{"compound": "LiMgN", "space_group": "Pnma", "method": "the Wannier-Mott model (on r²SCAN's masses and permittivity)", "exciton binding energy in the hydrogenic Wannier model [eV]": 0.152, "exciton Bohr radius (Wannier-Mott model) [angstrom]": 10.4}
{"compound": "A15 Mo3Al", "space_group": "Pm-3n", "system": "at 3 GPa", "method": "DFT-LDA", "cell volume per atom [Å3/atom]": 14}
{"compound": "Fe(OH)Cl", "space_group": "Pmc21", "method": "DFT (PBE)", "formation energy from the elements [eV per atom]": -0.9}
{"compound": "NaPdCrF6", "space_group": "P42nm", "method": "a test of r²SCAN+U's magnetic order (no splitting calculated)", "HSE06-calculated average altermagnetic (AM) splitting of opposite-spin bands [eV]": 0.000}
{"compound": "3R-MoS2", "system": "two-dimensional structure, 2L", "method": "PET-OMat-S+D3(BJ) (machine-learned potential)", "cleavage energy Ecl [J m⁻²]": 0.5}
{"compound": "ZnTe", "space_group": "F-43m", "system": "+2% strain applied along the [111] axis", "method": "DFT (PBEsol)", "remark": "doubtful", "uniaxial stress (tension positive) [GPa]": 1.684}
{"compound": "Li2LuAuCl6", "space_group": "P-1", "method": "r2SCAN meta-GGA", "density [g/cc]": 3.80, "cohesion energy [eV per atom]": 3.74}
{"compound": "LiMgAgSn", "space_group": "F-43m", "method": "r2SCAN meta-GGA", "density [g/cc]": 5.56, "cohesion energy [eV per atom]": 2.56, "total DOS at the Fermi energy [per eV per atom]": 0.128}
{"compound": "WSi3C4", "space_group": "P3m1", "system": "(0001)-plane biaxial strain: +1.5%", "method": "GFN1-xTB (tight binding)", "calculated VBM–CBM gap [eV]": 0.0}
{"compound": "Er2Rh3Si", "space_group": "R-3m", "method": "r2SCAN meta-GGA", "formation energy from the elements [eV per atom]": -1.1}
{"compound": "LiMg2TcN4", "space_group": "Pmn21", "system": "start: r²SCAN", "method": "GW (G0W0 from r²SCAN)", "calculated VBM–CBM gap [eV]": 3.7}
{"compound": "LaPt2Si", "space_group": "Cmcm", "method": "r2SCAN meta-GGA", "net magnetization [μB per atom]": 0.0}
{"compound": "TlYF6", "space_group": "P21/m", "method": "r2SCAN meta-GGA", "density [g/cc]": 6.91, "E_hull (compound itself excluded from the hull) [meV atom⁻¹]": 5, "cohesion energy [eV per atom]": 4.68}
{"compound": "B1 ScAs", "system": "(001)-plane biaxial strain: -1%", "method": "DFT (PBE)", "calculated VBM–CBM gap [eV]": 0.0, "experiment": "unstrained ScAs (Fm-3m): band gap = 0 eV (metallic, no gap)"}
{"compound": "MgZr(PO4)2·4H2O", "space_group": "P-1", "method": "r²SCAN+rVV10", "cell volume per atom [Å3/atom]": 10, "experiment": "volume = 9.85 Å³/atom (diffraction)"}
{"compound": "GaAl2N3", "space_group": "I4/mmm", "system": "(100)-plane biaxial strain: -2.25%", "method": "DFT (PBEsol)", "cell volume per atom [Å3/atom]": 8}
{"compound": "GaAlP2", "space_group": "P-4m2", "method": "PET-OMAD-S (machine-learned potential)", "bulk modulus B0 [GPa]": 80}
{"compound": "Sc4AlInN6", "space_group": "Pm", "method": "PW91", "remark": "doubtful", "direction-averaged hole mass mh (harmonic mean) [mₑ]": 0.657}
{"compound": "GaPN2", "space_group": "Cc", "method": "HSE06 hybrid DFT", "calculated VBM–CBM gap [eV]": 2.8}
{"compound": "CrSbTe", "space_group": "P21/c", "method": "r²SCAN+rVV10", "density [g/cc]": 6.87, "cohesion energy [eV per atom]": 3.20, "total DOS at the Fermi energy [per eV per atom]": 0.124}
{"compound": "3C-SiC", "space_group": "F-43m", "system": "at 20 GPa", "method": "PBEsol on HSE06 bands with spin–orbit coupling", "spherically averaged electron mobility μn (300 K) [cm²/(V s)]": 2180, "p-type carrier mobility at 300 K (orientational average) [cm²/(V s)]": 142.1, "experiment": "SiC (3C, F-43m) at ambient pressure: hole mobility = 40 cm²/(V s) (300 K, maximum); SiC (F-43m) at ambient pressure: electron mobility = 800 cm²/(V s) (295 K, Hall mobility)"}
{"compound": "Bi2InPSe3", "space_group": "P3m1", "method": "rev-vdW-DF2", "density [g/cc]": 7.07}
{"compound": "CsCl-type NiAl", "method": "DFT (PBE)", "bulk modulus B0 [GPa]": 160, "experiment": "bulk modulus = 158 GPa"}
{"compound": "Rb2SnO2", "space_group": "P212121", "method": "r²SCAN+rVV10", "cell volume per atom [Å3/atom]": 24, "experiment": "volume = 24.10 Å³/atom (diffraction)"}